DFT results

When unstrained W (Im-3m) is measured, the resistivity is 5.6 μΩ cm (bulk) and the electron–phonon coupling constant is 0.29 (empirical value). When unstrained W (bcc, Im-3m) is measured, the resistivity is 5.6 μΩ cm.
Task: estimate the DFT (r2SCAN) result for W ((111) biaxial strain, ε = -2%).
Answer: ρ_ph(300 K) in the ab plane 4.595 μΩ cm, phonon-limited resistivity along the c axis at 300 K 4.848 μΩ cm, dimensionless electron–phonon coupling λ_el-ph 0.256 and electron MFP at 300 K 20.17 nm

Task: estimate the DFT (r2SCAN) result for Ti3Cu (space group P4/mmm).
Answer: ΔE_f 0.0 eV atom⁻¹

Q: What does PBEsol+DMFT at 600 K with a fixed double counting, paramagnetic give for Ni4ScAs2 (space group P4_2/mnm, #136)?
A: The charge gap of the paramagnetic DMFT solution is 0.0 eV, the effective mass enhancement from dynamical mean-field theory is 1.4, the coefficient of the T-linear electronic heat capacity per formula unit in DMFT is 12.3 mJ/(mol K²), the maximum DMFT instantaneous local moment √⟨m_z²⟩ is 0.99 Bohr magnetons and the largest long-lived local moment along one axis in paramagnetic DMFT is 0.1 Bohr magnetons.

Task: estimate the DFT (PBEsol) result for ordered Si0.875Ge0.125 (space group P-42m, #111) ((001) biaxial strain, ε_∥ = +2.4%).
Answer: computed occupied-unoccupied gap 0.064 eV

Q: What does r²SCAN+U give for V2OCl2 (space group Fddd, #70)?
A: The magnetization M is 0.0 μ_B/atom.

Task: estimate the DFT (PBE) result for Li5Bi6 (space group Immm).
Answer: ΔE_f -0.3 eV atom⁻¹

Q: What does r²SCAN+rVV10 give for GdSr2CsTe4 (space group I4/mmm, #139)?
A: The max. atomic moment is 7.03 Bohr magnetons, the magnetization is 0.00 T and the lowest energy among non-FM spin configurations, referenced to FM is -4.6 meV per magnetic atom.

Q: What does DFT (r2SCAN) give for Tm4Ra3O9 (space group R-3, #148)?
A: The ΔE_f is -3.5 eV atom⁻¹.

Q: What does DFT (r2SCAN) give for YRhB2 (space group Pnma)?
A: The mean atomic volume is 13 A^3/atom.

Task: estimate the DFT (r2SCAN) result for MnCaGe (space group P-62m, #189) (remark: the magnetic order is undecided).
Answer: magnetization M 0.0 μ_B/atom

Q: What does DFT (r2SCAN) give for Sn2Ni3Mn2 (space group P-4m2, #115)?
A: The mean atomic volume is 15 A^3/atom.

Task: estimate the r²SCAN+rVV10 result for SnAgBa (space group P6_3/mmc, #194).
Answer: ΔE_f -0.5 eV atom⁻¹

Q: What does DFT (r2SCAN) give for CaF2-type NiSi2 (shear strain of +4.5% between the [001] and [110] directions)?
A: The lowest Γ-point phonon frequency excluding acoustic modes (imaginary reported as negative) is 297.8 cm-1, the dimensionless electron–phonon coupling λ_el-ph is 0.285 and the electron MFP at 300 K is 13.76 nm.

Task: estimate the DFT (r2SCAN) result for FeOCl (space group Pmmn, #59).
Answer: max. atomic moment 3.74 Bohr magnetons, magnetization 0.00 T and lowest energy among non-FM spin configurations, referenced to FM -176 meV per magnetic atom

Experiment gives LiIO3 (α, hexagonal, P63) a density of 4.5 g/cm³ (293 K).
Q: What does DFT (PBE) give for gamma-LiIO3?
A: The theoretical density is 3.95 g cm⁻³, the formation energy ΔE_cp relative to the most competing phases is 7 meV atom⁻¹ and the cohesion energy is 3.39 eV atom⁻¹.

Q: What does r²SCAN, from the optical spectrum give for Li2MgIn3 (space group Pmma)?
A: The intraband plasma energy ħω_p is 6.48 eV.

Task: estimate the DFT (r2SCAN) result for LaCoC2 (space group Cc).
Answer: mean atomic volume 14 A^3/atom

Q: What does r²SCAN+rVV10 give for Be2BaCl6 (space group C2, #5)?
A: The formation energy ΔE_cp relative to the most competing phases is 30 meV atom⁻¹.

Task: estimate the DFT (PBE) result for Li2N3Cl (space group P4_2/mmc, #131).
Answer: theoretical density 1.35 g cm⁻³, formation energy ΔE_cp relative to the most competing phases 17 meV atom⁻¹ and cohesion energy 4.11 eV atom⁻¹

Q: What does a learned potential, quasi-harmonic to first order, on a structure that the potential relaxed and DFT didn't give for CrSi2-type NbGe2?
A: The orientationally averaged coefficient of linear thermal expansion α at 300 K from a machine-learned interatomic potential is 9.5 ppm/K, the mean linear thermal expansion coefficient from 300 to 1000 K predicted by a machine-learning potential is 10.0 ppm/K, the thermodynamic Grüneisen parameter at 300 K computed with a machine-learned interatomic potential is 1.78, the α_V K_T (300 K, ML potential) is 4.31 MPa/K, the lattice thermal expansion coefficient (1/a)(da/dT) at 300 K with an ML potential is 9.5 ppm/K and the coefficient of thermal expansion in the b direction at 300 K calculated with a machine learning interatomic potential is 9.5 ppm/K.

As measured, ZnLiP (F-43m) at ambient pressure has a highest zone-centre phonon of 363 cm⁻¹ (Raman scattering).
Q: What does DFT (PBEsol) give for ZnLiP (space group F-43m, #216) (under an applied pressure of 8 GPa) (remark: without LO-TO splitting)?
A: The highest Γ-point phonon frequency is 434 cm-1.

Task: estimate the PBEsol+DMFT at 600 K, paramagnetic result for CsVCl3 (space group P63/mmc) (double counting: following, kelvin: 600).
Answer: DMFT band gap in the paramagnetic phase 2.6 eV, largest long-lived local moment along one axis in paramagnetic DMFT 2.9 Bohr magnetons and maximum DMFT instantaneous local moment √⟨m_z²⟩ 3.01 Bohr magnetons

In the lab, BeTe (F-43m) shows a highest zone-centre phonon of 461 cm⁻¹ (film, Raman scattering).
Task: estimate the DFT (PBEsol) result for B3 BeTe ((110) biaxial strain, ε = +2.4%) (remark: without LO-TO splitting).
Answer: highest Γ-point phonon frequency 460 cm-1

Q: What does HSE06@PBE give for a freestanding sheet of GeBiSbTe4?
A: The computed direct band gap is 0.978 eV.